According to DFT (r2SCAN), the Hf-V-Al compound Hf₃V₂Al₆ [Pmmn] has a crystal binding energy relative to isolated atoms of 4.94 eV per atom, a Fermi-level density of states of 0.47 per eV per atom, a Sommerfeld constant without mass enhancement of 12.3 mJ/(mol K²), a volumetric mass density of 7.02 g/cm^3 and an energy of formation including the spin-orbit interaction of -0.401 eV per atom.
At the PBEsol+DMFT level, the Cr-Ru compound CrRu₂ [C2/m] shows an electronic heat capacity coefficient of 9.747 mJ/(mol K²).
At the r2SCAN+rVV10 level, CrV2Se2S4 [Pc] shows a constant-volume heat capacity (Cv, 50 K) of 32.4 J/(mol K), a constant-volume heat capacity (Cv, 100 K) of 98.1 J/(mol K), a constant-volume heat capacity (Cv, 200 K) of 172.8 J/(mol K), a constant-volume heat capacity (Cv, 298 K) of 198.0 J/(mol K), a constant-volume heat capacity (Cv, 600 K) of 217.8 J/(mol K) and a constant-volume heat capacity (Cv, 1000 K) of 222.3 J/(mol K).
At the DFT (r2SCAN) level, palladium platinum fluoride (PdPtF₆) [P2₁/c] shows a constant-volume heat capacity (Cv, 50 K) of 36.8 J/(mol K), a constant-volume heat capacity (Cv, 100 K) of 83.2 J/(mol K), a constant-volume heat capacity (Cv, 200 K) of 138.4 J/(mol K), a constant-volume heat capacity (Cv, 298 K) of 164.8 J/(mol K), a constant-volume heat capacity (Cv, 600 K) of 188.8 J/(mol K) and a constant-volume heat capacity (Cv, 1000 K) of 196.0 J/(mol K).
At the DFT (r2SCAN) level, D011 nickel trialuminide (NiAl3) shows a constant-pressure heat capacity at 300 K of 90.4 J/(mol K), a specific heat capacity at 300 K of 0.648 kJ/(kg K) and an electronic part of the specific heat of 0.8 J/(mol K).
According to PBEsol+DMFT, Hf2Mn3Fe [R-3m] (+2.25% biaxial strain in the (10-10) plane, other dimensions held) has an electronic heat capacity coefficient of 58.314 mJ/(mol K²).
At the r2SCAN, harmonic, at constant volume level, orthorhombic tricopper germanide (Cu3Ge) shows a harmonic heat capacity C_V at 298 K (r2SCAN) of 95.2 J/(mol K).
According to DFT (r2SCAN), Ti₃Te₂Se₂ [C2/m] has an E_hull of 64 meV per atom, a crystal binding energy relative to isolated atoms of 4.43 eV per atom, a Fermi-level density of states of 0.43 per eV per atom, a Sommerfeld constant without mass enhancement of 7.14 mJ/(mol K²), a volumetric mass density of 5.91 g/cm^3 and an energy of formation including the spin-orbit interaction of -1.050 eV per atom.
According to PBEsol+DMFT, titanium ruthenium nickel silicide (TiRu₂NiSi₂) [P4mm] has an electronic heat capacity coefficient of 7.422 mJ/(mol K²).
At the PBEsol+DMFT level, MoMn2Al [Fm-3m] (-3% biaxial strain in the (001) plane) shows an electronic heat capacity coefficient of 35.208 mJ/(mol K²).
At the PBEsol+DMFT level, the Ti-Fe-Ga compound TiFe₂Ga [Fm3̄m] (-0.75% isotropic strain within the (001) plane) shows an electronic heat capacity coefficient of 23.352 mJ/(mol K²).
At the DFT (r2SCAN) level, the Mg-Ni-Rh-Zn compound Mg₂Ni₂RhZn₅ [P4/mbm] shows an E_hull of 65 meV per atom, a crystal binding energy relative to isolated atoms of 2.83 eV per atom, a Fermi-level density of states of 0.35 per eV per atom, a Sommerfeld constant without mass enhancement of 8.3 mJ/(mol K²) and a volumetric mass density of 7.02 g/cm^3.
At the DFT (r2SCAN) level, the Mg-Ni-In compound MgNi₃In₂ [P6/mmm] shows an E_hull of 46 meV per atom, a crystal binding energy relative to isolated atoms of 3.57 eV per atom, a Fermi-level density of states of 0.44 per eV per atom, a Sommerfeld constant without mass enhancement of 6.24 mJ/(mol K²) and a volumetric mass density of 7.14 g/cm^3.
At the DFT (r2SCAN) level, nickel copper silicide (NiCuSi) [P2₁/m] shows an E_hull of 98 meV per atom, a crystal binding energy relative to isolated atoms of 4.63 eV per atom, a Fermi-level density of states of 0.37 per eV per atom, a Sommerfeld constant without mass enhancement of 2.61 mJ/(mol K²) and a volumetric mass density of 7.09 g/cm^3.
In experiments on ScOs2 (P63/mmc), the Sommerfeld coefficient is 12.69 mJ/(mol K²) (from the heat capacity, on a polycrystal). At the DFT (r2SCAN) level, MgZn2-type ScOs₂ shows an E_hull of 0.0 meV per atom, a crystal binding energy relative to isolated atoms of 7.18 eV per atom, a Fermi-level density of states of 0.88 per eV per atom, a Sommerfeld constant without mass enhancement of 6.21 mJ/(mol K²), a volumetric mass density of 14.26 g/cm^3 and an energy of formation including the spin-orbit interaction of -0.448 eV per atom.
According to PBEsol+DMFT, the Ta-Co-Cu compound TaCo₆Cu [P4/mmm] (ε_[001] = +3%, uniaxial) has an electronic heat capacity coefficient of 79.136 mJ/(mol K²).